DFT results

## tetragonal SrO2(001) deposited on c-BN(100), fit 2
r2SCAN+rVV10 results
work of separation (WoS): 3.34 J/m²
shortest nearest-neighbor distance across the interface: 1.28 Å
interfacial dipole shift: -0.0722 eV

## Zn3TeS2 [Cc, No. 9], substitutional Li impurity at the Zn site (Li_Zn), Wyckoff position 4a at (0.04, 0.24, 0.5), chemical potentials most favourable to the defect
r2SCAN with HSE06 band edges results
remark: further charges may be stable
formation energy (EF = Eg/2): -0.10 eV

## ZrTiCu [I4mm, No. 107]
PBEsol+DMFT at 600 K with a fixed double counting results
DMFT magnetic-ion character of the band-edge states (lesser of the two edge values, 0 if there is no gap or a broad band defines it): 0.00 %

## MgTiNb2 [P21/m, No. 11]
r²SCAN results
volume: 18.8 Å³ per atom

## Sc2Fe3Co [R-3m, No. 166]
r²SCAN results
bare plasma frequency ωpl: 3.63 eV
square root of the mean-square Fermi velocity: 4.75 ×10⁵ m/s
ρ0λ product: 19.9 ×10⁻¹⁶ Ω m²
smallest principal plasma frequency: 3.60 eV
maximum plasma energy ħω_p: 3.69 eV
resistivity–mean free path product along the best axis: 19.3 ×10⁻¹⁶ Ω m²

## Sc3NiAg [Fmmm]
r²SCAN results
nearest-neighbour Ag–Ag distance: 2.60 Å
Sc–Ni nearest-neighbor distance: 2.64 Å

## MnFe3Co3Pt [P4mm, No. 99], substitutional Ni impurity at the Mn site (Ni_Mn), substituted fraction x = 1/4
PET-OMat-S (machine-learned potential) results
remark: not the ground state
ΔE_sub: -0.09 eV

## β-tetrathiafulvalene (C6H4S4), at p = 2 GPa
HSE06+D3(BJ) results
remark: doubtful: the cell isn't fully relaxed
theoretical band-gap energy: 2.38 eV

## CrRh5Cu2 [I4/mmm, No. 139]
r²SCAN results
volume: 13.1 Å³ per atom

## CoPdSi [P63/mmc, No. 194]
SevenNet-l3i5 (machine-learned potential) results
compression modulus: 218 GPa

## AuGaSTe [Cc, No. 9]
WC results
remark: doubtful
electron effective mass: 0.36 m_e

## nickel monoaluminide [Cmcm, No. 63]
LDA results
volume: 11.7 Å³ per atom
lab value: NiAl (Pm-3m): volume 11.96 Å³/atom (diffraction)

## ZrO1.875S0.125 [P21/c, No. 14], randomly substituted solid solution
r²SCAN results
formation energy: -3.55 eV atom⁻¹

## BaPaBr6 [C2/m]
r2SCAN+rVV10 results
net magnetization: 0.12 μ_B/atom

## BaGdCuTe3 [Cmcm, No. 63]
r2SCAN+rVV10 results
θCW: -3.5 K

## cubic Ar(111) deposited on orthorhombic Ca3AsN(100)
r2SCAN+rVV10 results
work of separation (WoS): 0.167 J/m²
shortest nearest-neighbor distance across the interface: 3.09 Å
interfacial dipole shift: -0.521 eV

## LaErS3(10-3) slab [P21/m, No. 11], terminated by S over Er, ErS, LaS and S, from the bulk band edges
HSE results
remark: 4f levels left out
E_vac − E_VBM: 5.86 eV

## huntite-type yttrium gallium borate(10-11) slab [R32, No. 155], terminated by 2 O over Ga, from the bulk band edges
r²SCAN results
E_vac − E_VBM: 8.01 eV

## Cu8Al7TiO16 [R-3m, No. 166]
B3LYP results
remark: the magnetic order is undecided
net magnetization: 0.00 μ_B/atom

## K2BaYSe3I [P21/m, No. 11]
HSE results
theoretical minimum vertical gap between the valence and conduction bands: 2.87 eV

## corundum-type In2O3 [R-3c], (11-20) surface, 8.3 Å film
PBEsol+D3 results
remark: doubtful: it includes the strain energy of another functional's geometry
surface energy γ: 1.65 J/m²

## Ni2Cu3Ga [Cmcm, No. 63]
r²SCAN results
reflectivity at 450 nm: 55 %
reflectivity at 550 nm: 59 %
reflectivity at 633 nm: 63 %
reflectivity at 650 nm: 63 %

## MgAu7 [I4/mmm, No. 139]
r²SCAN results
density of states at the Fermi energy: 0.26 per eV per atom

## Re3S4Br(011) slab [P21/c, No. 14], terminated by Br over S, from the bulk band edges
r²SCAN results
E_vac − E_VBM: 6.55 eV

## Ag26CuF27 [Fm-3m]
r²SCAN results
theoretical band-gap energy: 0.00 eV

## Al2Ge2O7 [Fd-3m, No. 227]
TM results
volume: 9.3 Å³ per atom
lab value: Al2Ge2O7 (C2/c): volume 11.39 Å³/atom (diffraction)

## Li3AlGeO5 [Pna21, No. 33]
r²SCAN results
remark: without LO-TO splitting
highest optical phonon frequency at Γ: 877 cm⁻¹

## TmCuW2O8 [P2/c, No. 13]
HSE results
remark: 4f levels left out
theoretical minimum vertical gap between the valence and conduction bands: 2.26 eV
theoretical Eg^SOC: 2.03 eV
theoretical spin-orbit-corrected direct band-gap energy: 2.20 eV

## ordered Hg0.5Cd0.25Zn0.25S [I-42m, No. 121]
PBEsol, with HSE06's band energies results
acoustic phonon contribution to electron resistivity (to the nearest 5%): 0.00 %
electron transport lifetime τtr: 57 fs
best-axis electron mobility from a full-matrix-element calculation: 740 cm2/V·s
absolute value of the Seebeck coefficient S at n = 10¹⁸ cm⁻³ (n-type, same model): 210 μV/K
HSE06 electron DOS effective mass: 0.13 m_e
in-plane (basal) mobility of electrons in a uniaxial crystal: 740 cm2/V·s

## Sr3Ru2O7 [I4/mmm]
r²SCAN results
net magnetization: 0.30 T
spin polarization ratio at the Fermi level: -84 %

## P-6m2 WC(10-10) on F-43m CdTe(100)
r2SCAN+rVV10 with HSE06 band edges results
remark: this method failed a lab check: a barrier's change between two metals on one substrate
n-type barrier height: 0.35 eV
p-type barrier height: 0.94 eV

## alpha-aluminum oxide [R-3c, No. 167], substitutional Si impurity at the O site (Si_O)
r2SCAN with HSE06 band edges results
remark: further charges may be stable
charge-state transition level (2+/+) referenced to the VBM: 4.82 eV
charge-state transition level (2+/+) under the CBM: 3.27 eV
charge-state transition level (+/0) referenced to the VBM: 5.05 eV
charge-state transition level (+/0) under the CBM: 3.04 eV